Calculated properties

With r2SCAN, of the electrons alone, at long wavelengths, we obtain for NaSiBO4 in P63 a birefringence magnitude of 0.007 and a RI of 1.595. In experiments on NaSiBO4 (isometric), the refractive index is 1.572 (at 589 nm).
Calculations on NbO2(ClO2) in #4 with r2SCAN, of the electrons alone, at long wavelengths yield a birefringence magnitude of 0.352 and a RI of 2.150.
Calculations on Ta3O7F in #59 with r2SCAN, of the electrons alone, at long wavelengths yield a birefringence magnitude of 0.384 and a RI of 2.241.
Calculations on CaInCl3 in #148 with r2SCAN, of the electrons alone yield a birefringence magnitude of 0.013 and a RI of 1.800.
Calculations on 2H-molybdenum(IV) selenide with r2SCAN, of the electrons alone, at long wavelengths yield a birefringence magnitude of 1.456 and a RI of 3.576. As measured, MoSe2 (P63/mmc) has a size of the birefringence of 1.44 (layered, uniaxial, at 1550 nm, optically negative, spectroscopic ellipsometry) and a refractive index of 4.22.
Calculations on PdAl2S4 in I4/m with r2SCAN, of the electrons alone, at long wavelengths yield a birefringence magnitude of 0.392 and a RI of 2.533.
With r2SCAN, of the electrons alone, at long wavelengths, we obtain for TaSF3 in #71 a birefringence magnitude of 2.705 and a RI of 2.903.
With r2SCAN, of the electrons alone, at long wavelengths, we obtain for ordered Na0.2Li0.8I in #36 a birefringence magnitude of 0.016 and a RI of 1.721.
Calculations on RbB2F7 in Cm with r2SCAN, of the electrons alone, at long wavelengths yield a birefringence magnitude of 0.010 and a RI of 1.312.
With r2SCAN, of the electrons alone, at long wavelengths, we obtain for RbCu2I3 in #63 a birefringence magnitude of 0.023 and a RI of 2.032.
With r2SCAN, of the electrons alone, at long wavelengths, we obtain for MoO3·H2O in Cc a birefringence magnitude of 0.301 and a RI of 2.026.
With r2SCAN, of the electrons alone, at long wavelengths, we obtain for potassium metaborate in #167 a birefringence magnitude of 0.102 and a RI of 1.534. Measurements on KBO2 (R-3c) find a refractive index of 1.45 (at 589 nm, least principal value).